At the DFT-r2SCAN level, EuNi$_2$As$_2$ in I4/mmm shows a plasma frequency ω$_p$ of 3.79 eV, a Fermi velocity v$_F$ (rms) of 4.01 ×10⁵ m/s, a ρλ of 14.4 ×10⁻¹⁶ Ω m², a smallest principal plasma frequency of 3.74 eV, a largest principal plasma frequency of 3.88 eV and a ρ$_{0λ}$ along the best axis of 14.3 ×10⁻¹⁶ Ω m².

At the r2SCAN+rVV10 level, Hf$_2$Se$_3$S in Pmn2$_1$ shows a C$_{44}$ of 6.9 GPa, a C$_{55}$ of 7.3 GPa and a C$_{66}$ of 51.4 GPa.

At the DFT-r2SCAN level, Zn$_2$TaN$_3$ in Cmc2$_1$ shows a formation energy from the elements of -0.69 eV per atom.

According to DFT-PBEsol, TaMo$_{15}$ in Pm$\bar{3}$m (+1% equibiaxial strain in (001)) (remark: doubtful) has a strain energy of 5.161 meV/atom.

At the DFT-r2SCAN level, Y6CrSi2S14 in P1 (at 300 K) shows a third-order anharmonic force in classically sampled thermal configurations as a percent of the harmonic force of 16, a percent 4-phonon contribution to τ⁻¹ of heat-carrying phonons of 6 and a percentage contribution of tunneling to thermal conductivity of 17.

At the r2SCAN+rVV10 with HSE06 band edges level, a Si$_{Sn}$ center in Cd$_2$SnSiAs$_4$ in I$\bar{4}$ (defect formation energy minimized over growth conditions) shows a formation energy (charge 0, Fermi level at VBM) of 0.13 eV.

At the DFT-r2SCAN level, L12 Fe$_3$Ge shows a Fe-site V$_{zz}$ of -6.14 ×10²¹ V/m², a η$_Q$(Fe) of 0.00 and a Ge-site V$_{zz}$ of 0.00 ×10²¹ V/m².

At the r2SCAN+rVV10 shifted to the HSE06 gap level, BaMg2P2 in P-3m1 shows a calculated offset of the absorption onset above the band gap of 0.71 eV, a direct absorption onset at α = 10 μm⁻¹ of 2.54 eV, an α$_{dir}$(589 nm) of 0.00 per μm and a limiting efficiency of a 0.5-micrometre-thick solar cell based on the direct absorption spectrum of 8.4 %.

Experiment gives Bi2Mo2O9 (P21/c) a volume of 14.81 Å³/atom (diffraction). According to r2SCAN+rVV10, Bi$_2$Mo$_2$O$_9$ in P2$_1$/c has an average volume per atom of 14.5 Å³ per atom.

According to DFT-r2SCAN, Zr$_3$Ru$_4$Zn in R$\bar{3}$m has a reflectance at a wavelength of 450 nm of 52 %, a reflectance at a wavelength of 550 nm of 51 %, a reflectance at a wavelength of 633 nm of 48 % and a reflectance at a wavelength of 650 nm of 47 %.

According to optB86b-vdW, TaNb$_2$MoW$_{12}$ in Fmmm has a calculated bandgap energy of 0.00 eV.

At the DFT-r2SCAN level, RaTiSeO$_6$ in P312 (pressure: 6 GPa) shows an average volume per atom of 14.0 Å³ per atom.

According to DFT-HSE06, CaWF5 in P21/c has a calculated E$_g$^dir of 3.24 eV.

According to DFT-PBEsol, Ti$_2$NbTe$_4$ in C2/m (+2.25% equibiaxial strain in (001), other strain components zero) has a DOS within ~0.2 eV of E$_F$ of 0.859 states/eV per atom, a spin polarization near the Fermi level of 5.61 %, a largest local spin magnetic moment μ$_{spin}$ of 0.370 μ_B, a strain energy of 10.05 meV/atom and a mean in-plane stress (negative in compression) of 3.311 GPa.

At the DFT-r2SCAN level, Heusler TbPd2Sn shows a TCR at 300 K of 0.34 % per K, an electrical resistivity at 77 K of 29 micro-ohm cm, a resistivity of a 8 nm nanowire along the most favorable of the three axes at 300 K of 140 micro-ohm cm, a current-weighted MFP at 300 K of 1.9 nm, a Drude relaxation time at 300 K of 2.1 fs and an electronic thermal conductivity from the Wiedemann–Franz law at 300 K of 6.3 W m⁻¹ K⁻¹.

At the PET-OMAD-S (machine-learned potential) level, CoSi$_2$ in I4/mcm (pressure: 3 GPa) shows a softest optical mode frequency at q = 0 (negative if unstable) of 178.8 cm⁻¹.